Computed values

- hexagonal potassium hexafluorogermanate (P6₃mc, no. 186): r2SCAN bulk modulus B 29 GPa
- Y₂Ni₃Ru (R3̄m, no. 166): r2SCAN bulk modulus B 141 GPa
- Zr2NbGe (P4/mmm): r2SCAN bulk modulus B 128 GPa
- BaCuAgO₂ (C2/c, no. 15): MACE-MPA-0 (machine-learned potential) bulk modulus B 51 GPa
- ordered MoGe₀.₇₅Si₀.₂₅ (R3, no. 146): r2SCAN bulk modulus B 205 GPa
- MoRuP (Pnma): r²SCAN+rVV10 bulk modulus B 284 GPa
- FeCo₉Ni₂ (P3m1, no. 156): EAM (force field) bulk modulus B 177 GPa
- arsenolite (As4O6) (Fd-3m): r2SCAN bulk modulus B 9 GPa [expt.: bulk modulus 7 GPa (synchrotron powder XRD equation of state)]
- Ba₂CuAu (R3m, no. 160): r²SCAN+rVV10 bulk modulus B 20 GPa
- DyVO4 (I41/amd): r2SCAN bulk modulus B 145 GPa [expt.: bulk modulus 140 GPa (from the elastic constants)]
- LaYAu₂Ge₂ (P3m1, no. 156): r2SCAN bulk modulus B 93 GPa
- ordered ZnSe₀.₇₅S₀.₂₅ (P4̄3m, no. 215): r2SCAN bulk modulus B 68 GPa